Computed values

With HSE06+D3, we obtain for LaFBrI in R3m, No. 160 a density ρ of 5.085 g/cm^3, a mean nearest-neighbour distance of 2.834 Å, a unit-cell edge length a of 4.246 Å, a lattice parameter c of 22.88 Å and a ⟨d⟩ from the La site to its 3 NNs of 2.452 Å. With r²SCAN, we obtain for Mn3ZnC in Pm-3m, No. 221 (biaxial ε∥ = -2.4%, (110) plane) a lowest zone-center optical phonon frequency (negative if imaginary) of 150.6 1/cm. Calculations on InGaAl4P6 in P3m1 (-2% biaxial strain in the (0001) plane) with MS0 yield a calculated minimum vertical band gap of 2.141 eV. With HSE06, we obtain for a Mn-for-Ca substitution (Mn_Ca) in CaCrO4 in I41/amd, No. 141 a (+1/0) defect level above the top of the valence band of 1.69 eV and a (+1/0) defect level below the bottom of the conduction band of 2.01 eV. With HSE06 + SOC, we obtain for Ag2InAlTe4 in I-4, No. 82 a S (undoped, 900 K) of -434 μV K⁻¹. With r²SCAN, we obtain for TaRuAs in P-6m2, No. 187 a per-atom electron population of the occupied Ta(5d) states of 4.0, a Ta 5d-band center vs. EF (occupied states) of -3.05 eV, a per-atom electron population of the occupied Ru(4d) states of 7.3, a Ru 4d-band center vs. EF (occupied states) of -2.99 eV, a per-atom electron population of the occupied As(4s) states of 1.5 and an As 4s-band center vs. EF (occupied states) of -12.68 eV. With r²SCAN, we obtain for BaSrPb in P4/nmm, No. 129 (in the BaCaPb lattice) a K0 of 32 GPa. Calculations on a Pd-for-La substitution (Pd_La) in hexagonal La2O3 with HSE06 (remark: further charges may be stable) yield a (−1/−3) defect level above the top of the valence band of 3.24 eV and a (−1/−3) defect level below the bottom of the conduction band of 2.03 eV. Calculations on Ag4AsTe4I in I-4, No. 82 (without spin polarization) with r²SCAN yield a density ρ of 5.99 g/cm^3 and an E_coh of 2.54 eV atom⁻¹. With r²SCAN, we obtain for a Cl-for-C substitution complexed with a missing C atom (Cl_C–V_C) in 4H-SiC in P63mc, No. 186 (remark: Cl_C–v_C(0) has rearranged away from the named sites; Cl_C–v_C(-1) has rearranged away from the named sites) a (0/−1) defect level above the top of the valence band of 2.40 eV. With r²SCAN, we obtain for the (100) surface of LaMgZn2 in Fm-3m, No. 225 (LaMg-terminated, with 2 Zn beneath and, on the other side, terminated by 2 Zn, with LaMg beneath) an averaged surface energy E_surf of 1.15 J/m2 and a mean direction-averaged surface stress (tensile positive) of 0.9 N/m. With r2SCAN+U, we obtain for Sr2FeF6 in P21/c, No. 14 a specific heat at constant volume at 298 K of 0.580 J/(g K). Calculations on the (10-1) surface of NaAuNb4Br4F24 in P-1, No. 2 with r2SCAN+rVV10 (remark: perhaps lowered by a distortion) yield a surface formation energy of 0.33 J/m2. Calculations on Si3H4 in P3, No. 143 with r²SCAN yield a magnetization M of 0.00 μB per atom. Calculations on Fe2TaTe3 in P21/m (at 600 K) with r2SCAN+rVV10 (remark: metallic, and in good metals electrons carry most of the heat; the lattice part leaves out scattering by electrons, so may be too high) yield a lattice contribution to the thermal conductivity of 1.4 W/m·K, a lattice contribution to thermal conductivity in the isotopically pure limit of 1.4 W/m·K, a lattice thermal conductivity of a polycrystal with 100 nm grains of 1.1 W/m·K, a phonon thermal diffusivity Dph of 0.80 mm²/s, a constant-volume heat capacity of 1.72 MJ/(m³ K) and a heat-capacity-weighted anharmonic phonon linewidth as a percentage of frequency of 4.2. Calculations on YPd3In2 in P-3m1 with r²SCAN yield a density of states at the Fermi level of 0.41 per eV per atom. With r2SCAN+rVV10, we obtain for Cs2NaBiCl6 in R-3, No. 148 a formation energy from the elements of -1.94 eV atom⁻¹. With r²SCAN, we obtain for SrAu5Zn2 in Immm a reflectivity at 450 nm of 64 %, a reflectivity at 550 nm of 76 %, a reflectivity at 633 nm of 76 % and a reflectivity at 650 nm of 76 %. With r2SCAN+rVV10 shifted to the HSE06 gap, we obtain for PaSbS4 in C2/m a calculated energy difference ΔE (absorption onset minus band gap) of 0.47 eV, an absorption threshold for vertical transitions at α = 10 μm⁻¹ of 2.84 eV, a direct absorption coefficient at 589 nm of 0.00 per μm and a limiting efficiency of a 0.5-micrometre-thick solar cell based on the direct absorption spectrum of 12.9 %. Calculations on LaTi2Ir2 in I4/mmm, No. 139 with PBEsol yield a lowest zone-center optical phonon frequency (negative if imaginary) of 94.80 1/cm, a phonon-limited basal-plane resistivity at room temperature of 34.13 μΩ cm, a 300 K lattice-scattering resistivity along c of 58.67 μΩ cm, a λe-ph of 0.427 and a mean free path le of conduction electrons at room temperature of 3.716 nm. Calculations on HfP2S7 in Fddd, No. 70 with r2SCAN+rVV10 yield a hull distance of 0.0 meV per atom, an E_coh of 4.25 eV atom⁻¹, a density ρ of 3.25 g/cm^3 and a formation enthalpy with spin-orbit coupling of -0.719 eV atom⁻¹. With r²SCAN, we obtain for NiCr2Te4 in Fd-3m, No. 227 a density ρ of 6.56 g/cm^3. With r2SCAN+rVV10, we obtain for C5H8O5 in C2 a hull distance of 172 meV per atom, an E_coh of 4.63 eV atom⁻¹ and a density ρ of 1.58 g/cm^3. With r2SCAN+SOC, we obtain for YLaAgCu in F-43m a formation energy from the elements of -0.20 eV atom⁻¹. Calculations on In3GaSe2S2 in R3m (+1.5% uniaxial strain along [11-20]) with rVV10 yield a lowest zone-center optical phonon frequency (negative if imaginary) of 19.95 1/cm. Calculations on YSc5S6 in C2/m, No. 12 with r²SCAN yield a CIELAB lightness L* of 85, a redness (a*) of -5, a color parameter b* of 44 and a CIELAB chroma C* of 44. Calculations on BaSrH2N2 in Amm2, No. 38 with RPA@r2SCAN yield an alloy formation enthalpy from the Cmcm parent compounds SrHN and BaHN of 26.76 meV per atom. With r²SCAN, we obtain for Ga8Al3 in C2/m, No. 12 a Ga 4s PDOS at EF (states/eV/Ga atom) of 0.12, a Ga 4p PDOS at EF (states/eV/Ga atom) of 0.24 and an Al 3p PDOS at EF (states/eV/Al atom) of 0.23. With r²SCAN, we obtain for Zr2Ir in Pnma a dip position in the reflection spectrum of 420 nm and a reflectance at the dip of 44 %. Calculations on AgCuAl2Te4 in I-42m, No. 121 with WC yield a harmonic average of the effective mass of holes over crystal directions of 0.199 m₀. Calculations on ZrGeTe4 in Cmc21, No. 36 with vdW-DF-cx yield a mean atomic volume of 28.7 Å³ per atom. Measurements on it find a volume of 29.04 Å³/atom (150 K, diffraction). With r2SCAN+rVV10 shifted to the HSE06 gap, we obtain for C6H8CoO4 in P2/c, No. 13 a refractive index at 589 nm in a direction 37° from the a axis of 1.55, a b-axis refractive index at 589 nm of 1.61 and a refractive index at 589 nm at 36° to the c axis of 1.64.